DFT results

KCdSb3O6 (R3) by GW (G₀W₀@r2SCAN) => computed bandgap energy 3.03 eV
Sr2Ru3O10 (C2/m) by DFT-r2SCAN => ρ_calc 5.32 g/cm3, energy above the convex hull of competing phases 80 meV atom⁻¹, cohesive energy Ec 5.04 eV per atom
Sr4I5F3 (P-62m) by DFT-r2SCAN => static relative permittivity 11.8
ScTi2AlC (P4/mbm) by r2SCAN+rVV10 => formation energy per atom -0.65 eV per atom
wurtzite gallium arsenide by PET-OMat-S+D3(BJ) (machine-learned potential) => volume per atom 23.0 Å³ per atom [experiment: GaAs (F-43m): volume 22.59 Å³/atom (diffraction)]
RbPbCl3 (rubidium lead trichloride) (Cmcm) by DD-r2SCANH with spin-orbit coupling => DD-r2SCANH minimum direct gap minus fundamental gap 0.13 eV
LiVAs (P4/nmm) by DFT-PBEsol => ρ_calc 4.88 g/cm3, electronic DOS g(EF) 0.52 per eV per atom
KNa3MgCr3O12 (C2/c), spin-paired calculation by DFT-r2SCAN => formation energy per atom -2.12 eV per atom
Pb2GaSbO6 (P4/mmm) by vdW-DF-cx (remark: doubtful: the gap is so narrow that the bands may be inverted) => electron effective mass m* 0.18 mₑ
L12 TiPt3 (Pm-3m) by DFT-PBE => frequency of the lowest Γ-point optical mode (negative values denote imaginary frequencies) 96.84 cm^-1
V2STe2 (P-6m2), (11-20) surface, 7.5 Å film by DFT-PBEsol => average distance from each atom to its closest neighbor 2.410 Å, vertical distance between the film's topmost and bottommost nuclei 5.833 Å, closest atom–atom distance 2.162 Å
Bi2Sn2Te5 (P3m1) by r2SCAN+rVV10 => computed bandgap energy 0.00 eV